First-principles data

According to DFT-PBEsol, VRh3Ga2 (P4/mmm, no. 123) has a wavenumber of the lowest-lying optical phonon at the Brillouin zone centre (negative if imaginary) of 92.48 cm-1. According to DFT-r2SCAN, Pd8BiP2 (C2/m, no. 12) has a principal component of the electric field gradient at the bismuth site of 25.9 ×10²¹ V/m², an EFG asymmetry parameter η at the Bi site of 0.26, a Bi NQCC (absolute value) of 265 MHz, a position of the highest-frequency peak in the bismuth NQR spectrum of 43.9 MHz, a principal component of the electric field gradient at the phosphorus site of -1.69 ×10²¹ V/m² and an EFG asymmetry parameter η at the P site of 0.17. At the SCAN level, NiPd3InBi (P3m1, no. 156) (remark: doubtful: it includes the strain energy of another functional's geometry) shows a formation energy from the elements of -0.15 eV atom⁻¹. According to DFT-r2SCAN, LaB3O6 (lanthanum metaborate) (C2/c, no. 15) (600 K) has a median phonon mean free path for heat conduction of 2.4 nm, a κ-weighted median phonon speed of 3.5 km/s and a median lifetime of the phonons responsible for heat conduction of 1.2 ps. At the DFT-r2SCAN level, K2Ti4O9 (potassium tetratitanate) (C2/m, no. 12) (uniaxial strain ∥ [010]: -2.4%) shows a V/N of 13.2 Å³ per atom. At the DFT-r2SCAN level, spinel zinc indate (Fd-3m, no. 227) shows a ΔE_hull of 33 meV per atom, a cohesive energy (E_coh) of 4.28 eV atom⁻¹ and a density ρ of 6.71 g/cm3. At the DFT-r2SCAN level, AgSeH (Ama2) shows a m_e*[100] of 0.12 m₀, an electron effective mass m_e* along the b direction of 0.22 m₀ and an electron effective mass m_e* along the c direction of 0.34 m₀. At the DFT-r2SCAN level, HfZn3Ga3 (R-3m, no. 166) (-1.5% biaxial (0001) strain at constant perpendicular cell length) shows an electronic density of states near the Fermi level (within about 0.2 eV) of 0.243 states/eV per atom, an energy relative to the unstrained structure of 6.449 meV per atom and a direction-averaged in-plane stress σ_ip (positive for tension) of -4.074 GPa. At the TASK level, Na3MnH6 (R-3, no. 148) (biaxially strained by -2.4% in the (11-20) plane) shows a magnetic moment per atom of 0.40 μB/atom. According to rev-vdW-DF2, HfZn3 (Pm-3m, no. 221) has an electronic density of states near the Fermi level (within about 0.2 eV) of 0.602 states/eV per atom and an average band velocity magnitude at E_F of 4.913 10⁵ m/s. According to r2SCAN shifted to the HSE06 gap, KAmO2(CO3) (P6_3/mmc, no. 194) has a refractive index at 589 nm (E ⊥ c) of 1.85 and a refractive index along the c axis at 589 nm of 1.95. At the r2SCAN+rVV10 level, amorphous Ge18Sb6Se63Sn13 (remark: a learned potential made the glass) shows a density ρ of 4.74 g/cm3. At the DFT-r2SCAN level, SrLa5In6 (Immm, no. 71) shows a R(450 nm) of 57 %, a R(550 nm) of 63 %, a R(633 nm) of 61 % and a R(650 nm) of 60 %. At the r2SCAN+rVV10 level, PbIn2Br8 (C2/c) shows a closest In–Br contact distance of 2.47 angstrom and a closest Pb–Br contact distance of 3.04 angstrom. At the rev-vdW-DF2 level, trigonal selenium (uniaxial strain ∥ [0001]: +3%) shows a V/N of 25.6 Å³ per atom. Experimentally, unstrained Se (P3121) has a volume of 26.10 Å³/atom (diffraction). At the r2SCAN+rVV10 level, Mg(0001) on InSe(0001) (P6_3/mmc) (remark: this method failed a lab check: work of separation) shows a separation work of 0.303 J/m².